Computed values

## Mg₅Si₂Sn₂ (space group No. 64)
r2SCAN results
⟨V_Bader⟩(Mg): 7.1 Å3
⟨V_Bader⟩(Sn): 41.7 Å3
⟨V_Bader⟩(Si): 36.1 Å3

## Y2TeSe2 (space group Immm)
r²SCAN+rVV10 results
avg. on-site spring constant k of Y: 117 N/m
avg. on-site spring constant k of Te: 82 N/m
avg. on-site spring constant k of Se: 101 N/m

## Cd₂MgTe₄Zn (space group No. 111)
r2SCAN results
formation enthalpy: -0.68 eV per atom

## Cr (chromium) (space group No. 229)
LDA results
bulk elastic modulus: 301 GPa
expt.: bulk modulus 160 GPa (bcc)

## Au₂CdSn (space group No. 6)
PBEsol results
formation enthalpy: -0.17 eV per atom

## As₂CaHfO₈ (space group No. 119), at 600 K
r2SCAN results
median mean free path of heat-carrying phonons: 16 nm
median group velocity of heat-carrying phonons: 3.2 km/s
median phonon scattering time for heat-carrying modes: 4.4 ps

## GaScZn₁₁ (space group No. 12)
r2SCAN results
shear modulus: 55.3 GPa
elastic modulus (E): 139 GPa
lateral contraction ratio ν: 0.25
density: 7.15 g cm⁻³
bulk modulus: 93.9 GPa
universal anisotropy: 0.20

## Fe₆GeZn (space group No. 123), +0.8% biaxial strain in the (001) plane
r2SCAN results
lowest optical phonon frequency at Γ (imaginary shown as negative): 155.7 cm^-1

## AlAu₁₂InPd₂ (space group No. 65)
PBEsol results
formation enthalpy: -0.18 eV per atom

## Co₂NiZnZr₄ (space group No. 166)
PBEsol results
remark: without LO-TO splitting
highest Γ-point phonon frequency: 222 cm^-1

## Co₃Ir₅ (space group No. 65)
r2SCAN results
modulus of the Co atomic spin moment with SO coupling: 1.98 Bohr magnetons

## AsAuSr₂ (space group No. 225)
HSE06 results
calculated energy gap: 0.78 eV

## cadmium thiogallate (CdGa₂S₄)
r2SCAN results
remark: signs depend on the cell's orientation
piezoelectric strain coefficient d14: 5.9 pC/N
piezoelectric strain coefficient d15: -2.4 pC/N
piezoelectric strain coefficient d31: -2.0 pC/N
piezoelectric strain coefficient d36: 8.4 pC/N

## La3BiO7 (space group Cmcm)
r²SCAN with spin–orbit coupling results
spin-orbit-induced spin splitting in the valence band: 0.00 meV
spin-splitting coefficient αVB: 0.00 eV Å
spin splitting of the conduction band: 0.00 meV
spin-splitting coefficient α for conduction electrons: 0.00 eV Å

## C₇H₄N₃OTl (space group No. 14)
HSE06 results
calculated lowest direct bandgap: 3.00 eV
bandgap calculated with spin–orbit coupling (SOC): 2.86 eV
calculated direct band gap with SOC: 2.96 eV

## AgGaPdPt (space group No. 139)
SevenNet-l3i5 (machine-learned potential) results
bulk elastic modulus: 144 GPa

## ZB indium arsenide
BLYP results
shear modulus (isotropic average): 23.8 GPa
tensile modulus (isotropic): 59.5 GPa
ν_iso: 0.249
elastic stiffness coefficient c11: 61.0 GPa
elastic stiffness coefficient c12: 28.7 GPa
elastic stiffness coefficient c13: 28.7 GPa
expt.: shear modulus 29.5 GPa (isotropic average of measured elastic constants), Young's modulus 74 GPa, Poisson's ratio 0.3, C11 83.29 GPa (single crystal, 293 K), C12 45.3 GPa

## Al₄CaMg (space group No. 216), neutral V_Al, 48-atom cell
HSE06 results
N(E) within ~0.4 eV of EF: 0.438 states/eV per atom

## Sc3P2Se (space group P-3m1)
r2SCAN results
real part of the dielectric function at 633 nm: 7.7
imaginary part of the dielectric constant at a wavelength of 633 nm: 6.9

## filled skutterudite CaFe₄Sb₁₂, no spin
WC results
remark: doubtful: it includes the strain energy of another functional's geometry
energy difference E − E(FM start): 27.29 meV per Fe atom

## MnSn₂Te₄ (space group No. 12), spins up-up-down
LDA results
N(E) within ~0.4 eV of EF: 0.505 states/eV per atom
spin polarization near EF: 1.41 %
largest on-site spin moment: 3.376 Bohr magnetons
E − E(FM start): -18.45 meV per Mn atom

## Zr4Fe4Si7 (space group I4/mmm)
r2SCAN results
4d orbital population per Zr atom (occupied states): 3.2
Zr 4d-band center vs. EF (occupied states): -2.51 eV
3d orbital population per Fe atom (occupied states): 7.0
Fe 3d-band center vs. EF (occupied states): -2.47 eV
3p orbital population per Si atom (occupied states): 2.9
Si 3p-band center vs. EF (occupied states): -3.89 eV

## Si₀.₈₇₅Sn₀.₁₂₅–Si₀.₂₈₁₂₅Ge₀.₇₁₈₇₅ heterointerface, pseudomorphic on Ge(001)
HSE06 with spin–orbit coupling results
conduction band offset (Si₀.₂₈₁₂₅Ge₀.₇₁₈₇₅ relative to Si₀.₈₇₅Sn₀.₁₂₅): 0.374 eV
calculated energy gap of Si₀.₂₈₁₂₅Ge₀.₇₁₈₇₅: 0.774 eV

## SiC (space group P-4m2)
MS-B86bl results
formation enthalpy: 0.57 eV per atom
expt.: SiC (phase not stated): formation enthalpy -65.3 kJ/mol, or -0.338 eV/atom (298 K, marked uncertain)

## amorphous Si23Sb21Ag5Te51
r²SCAN+rVV10 results
remark: a learned potential made the glass
density: 5.191 g cm⁻³
elastic modulus (E): 22.724 GPa
average coordination number: 2.997
average distance between bonded atoms: 2.696 Å
energy of formation ΔEf: 0.065 eV per atom

## zinc-blende cadmium selenide, -1.5% uniaxial strain along [110]
HSE06 results
calculated energy gap: 1.43 eV
expt.: unstrained CdSe (sphalerite, F-43m): band gap 1.7 eV (300 K, direct)

## Sr2Pt3AgAs4 (space group P-4m2)
r2SCAN results
unscreened free-electron (Drude) plasma energy: 4.00 eV
minimum Drude plasma frequency over polarization directions: 2.98 eV
lowest bulk plasmon energy: 14.89 eV
plasmonic quality factor −ε1/ε2 at 633 nm: 0.61
total solar absorptance of an opaque surface: 44 %
visible light transmittance of a 10 nm film: 47 %

## RbV5S8 (space group Cm)
r²SCAN+U and HSE06 results
remark: signs depend on the cell's orientation
piezoelectric strain coefficient d31: 1.4 pC/N
piezoelectric strain coefficient d32: -0.1 pC/N
piezoelectric strain coefficient d33: -0.5 pC/N
piezoelectric strain coefficient d34: -1.2 pC/N
piezoelectric strain coefficient d35: 2.5 pC/N
piezoelectric strain coefficient d36: 2.9 pC/N

## NbO₁₀P₂Sb (space group No. 99), +1.6% biaxial strain in the (001) plane, other dimensions held
r2SCAN results
calculated energy gap: 1.82 eV

## C₄H₈N₂O₅ (space group No. 62)
r²SCAN+rVV10 results
calculated energy gap: 4.30 eV

## H₆IrNa₂O₆ (space group No. 2), (001) surface plane, OH termination above Na, from the bulk band edges
HSE06 results
E_vac − E_VBM: 4.17 eV

## AsCaRb (space group No. 129), CB electrons
HSE06 with spin–orbit coupling results
max. power factor/τ (T = 300 K): 2.0 ×10¹⁰ W/(m K² s)
max. power factor/τ (T = 600 K): 5.5 ×10¹⁰ W/(m K² s)
max. power factor/τ (T = 900 K): 13 ×10¹⁰ W/(m K² s)